Formula, Symmetry, Case, Theory, Remark, Result
Cd₃Te₂S, P3m1, conduction electrons, r2SCAN + spin-orbit coupling, "The undoped crystal's own electrons and holes change the coefficient by 10 μV/K or more up to 10¹⁸ per cm³ at 600 K and up to 10¹⁹ at 900 K, and the second set's often at heavier doping and lower temperature too. Those values hang on the gap, and on giving electrons and holes the same relaxation time. r2SCAN usually makes a gap too narrow. HSE06 gives these bands a gap of 0.70 eV", Seebeck coefficient at 600 K (doping 1e+18 per cm³) -274 μV/K; Seebeck coefficient at 600 K (doping 1e+19 per cm³) -143 μV/K; Seebeck coefficient at 600 K (doping 1e+20 per cm³) -52 μV/K
LuInTe₂, R3m, -, hybrid DFT (HSE06), -, calculated band gap 0.47 eV
BaLaNO, R3m, -, PET-OMat-S (machine-learned potential), doubtful: the cell is unstable against strain in DFT, bulk modulus 84 GPa
Ca3GeSi2O9, P-1, -, "an estimate of Ce³⁺'s light (PBEsol ΔSCF and a learned potential's force constants, scaled to measurement)", -, estimated energy of Ce³⁺'s 5d-4f emission 3.39 eV
W₂Si₂O₇, C2/m, -, hybrid DFT (HSE06), -, calculated least direct gap 3.00 eV; density 7.05 g/cm³; energy above competing phases 324 meV/atom
Ca₂MgN₂ (001), Cmc2₁, -, DFT (r2SCAN), may be polar, surface energy 1.14 J/m2
MgBeTe₂, I4̄2d, -, r2SCAN and r2SCAN+rVV10, signs depend on the cell's orientation, ions' part of the Pockels coefficient (r63) 0.52 pm/V; ions' part of the Pockels coefficient (r41) 0.69 pm/V
CdInPSe, R3m, -, evGW0@r2SCAN, -, calculated band gap 1.36 eV
V6MoRu, Amm2, -, DFT (r2SCAN), "metallic, and in good metals electrons carry most of the heat", electronic thermal conductivity by Wiedemann Franz at 300 K 35 W/(m K); bulk over shear modulus 4.11; longitudinal sound speed 6.19 km/s; transverse sound speed 2.65 km/s; mean sound speed 3.00 km/s; Debye temperature 375 K; minimum lattice thermal conductivity 1.1 W/(m K)
Li₄YMgP₃, R3m, -, r2SCAN+rVV10, -, bulk modulus 62 GPa
BaFe₄O₇ (101̄1), P6₃/m, "terminated by O over O and Fe, from the bulk band edges", hybrid DFT (HSE06), -, surface ionization energy 6.04 eV
Ti₂GaB₆, R3̄m, -, hybrid DFT (HSE06), without LO-TO splitting, top optical phonon 967 cm-1
Cu₂SiSe₃, Cc, self-trapped hole (STH), DFT (r2SCAN), no self-trapped carrier was found, trapping energy 0.00 eV
PdVO₄, I4₁md, -, DFT (r2SCAN), -, largest spin moment within a sphere 0.64 μB; best other order less best altermagnet -23 meV per magnetic atom
Ba(OH)Br, Pnma, -, DFT (r2SCAN), -, bulk over shear modulus 2.24; longitudinal sound speed 3.00 km/s; transverse sound speed 1.58 km/s; mean sound speed 1.77 km/s; Debye temperature 188 K; minimum lattice thermal conductivity 0.44 W/(m K)
Sc2Hf2N3, C2/m, -, DFT (r2SCAN), -, elongation of the equilibrium shape 1.03; flatness of the equilibrium shape 1.08; share of the equilibrium shape on its main form of face 64 %; mean surface energy of the equilibrium shape 1.63 J/m²; formation energy of a 5 nm particle -1.600 eV per atom; sphericity of the equilibrium shape 0.83